Simulation summary

At the PBEsol level, AgLaSb₂ (space group P4/nmm, No. 129) (at a pressure of 2 GPa) shows a bulk elastic modulus of 79 GPa. Experiment gives AgLaSb2 (P4/nmm) at ambient pressure a bulk modulus of 74 GPa (powder, synchrotron XRD in a diamond anvil cell).

According to LDA, Heusler AlCu₂Ti has a bulk elastic modulus of 162 GPa.